DFT-HSE06 predicts that tetragonal Ba₈As₅Br [I-4] has a theoretical band-gap energy of 1.66 eV.

DFT-HSE06 predicts that rhombohedral CaCuF₆ [R-3] has a V/N of 14.0 Å^3/atom.

r2SCAN+U predicts that monoclinic Ni₃Mn₃Te₂O₁₆ [Cm] has a theoretical band-gap energy of 0.14 eV.

DFT-r2SCAN predicts that Cr3Ga [Fm-3m] has a V/N of 13.6 Å^3/atom. In experiments on Cr3Ga (Pm-3n), the volume is 12.58 Å³/atom (diffraction).

r2SCAN+rVV10 predicts that tetragonal Rb₂CuAuBr₆ [I4/mmm] has an average self-force constant of Rb of 12 N/m, an average self-force constant of Cu of 86 N/m, an average self-force constant of Au of 192 N/m and an average self-force constant of Br of 60 N/m.

DFT-r2SCAN gives orthorhombic TiW₅ [Cmmm] a Vzz at the Ti nucleus of 0.55 ×10²¹ V/m², an asymmetry parameter η of the Ti EFG tensor of 0.16, a magnitude of the Ti quadrupole coupling constant of 3.26 MHz and a highest nuclear quadrupole resonance frequency of titanium of 0.697 MHz.

r2SCAN+rVV10 gives trigonal RhAsCl₂ [P3m1] an electron effective mass mn* (density of states) of 1.0 m0, a NC (300 K) of 2.6e+19 cm⁻³, an energy of the next conduction band above the lowest one of 1.16 eV, a hole effective mass mh* of 1.9 m0, a m*_DOS,h of 6.6 m0 and a valence band effective density of states Nv at 300 K of 4.3e+20 cm⁻³.

r2SCAN+rVV10 predicts that triclinic C₄H₉NO₂S [P-1] has an E_hull of 102 meV per atom, a cohesive energy of 4.27 eV/atom and a ρ of 1.57 g cm⁻³.

vdW-DF-C09 gives a 2D sheet of lutetium oxybromide (LuOBr) (parallel-stacked bilayer, Br on top of Lu) a bilayer binding energy of 0.293 J/m^2.

r2SCAN with HSE06 band edges gives the point defect Sr_In in brownmillerite Sr₂In₂O₅ [Ima2] (Wyckoff 4b, (x, y, z) = (0.25, 0.56, 0.03)) (remark: further charges may be stable) a number of unpaired electrons in the 0 charge state of 1 and a number of unpaired electrons in the -1 charge state of 0.00.

DFT-HSE06 gives BaSrPb4As4 [P2/m] (remark: doubtful: the gap is so narrow that the bands may be crossed or inverted) a theoretical Eg^dir of 0.133 eV.

r2SCAN+rVV10 gives monoclinic Co₂TcTe₄ [C2/m] an exfoliation energy (E_exf) of 23.1 meV/Å².

DFT-r2SCAN predicts that Ca2NI [P63/mmc] (at 300 K) has a phonon thermal conductivity along the a axis of 4.7 W/(m·K), a phonon thermal conductivity along b of 4.7 W/(m·K) and a κL,c of 3.1 W/(m·K).

MACE-MPA-0 (machine-learned potential) gives monoclinic Lu₂Si₂Se₇ [C2/m] a minimum optical phonon frequency ω_min at the Γ point (imaginary modes negative) of -95.84 1/cm.

r2SCAN with HSE06 band edges gives the point defect Va_O in monoclinic LaV₃O₉ [P2₁/m] (crystallographic site 2e, x/a = 0.07, y/b = 0.25, z/c = 0.35) (remark: further charges may be stable) a number of unpaired electrons in the +2 charge state of 0.00, a number of unpaired electrons in the +1 charge state of 1 and a number of unpaired electrons in the 0 charge state of 2.

r2SCAN+rVV10 with HSE06 band edges gives the point defect As_Sb in antimonselite (antimony selenide) (4c site (0.36, 0.25, 0.96), most favorable growth conditions for this defect) a formation energy at the VBM for charge state 0 of 0.09 eV.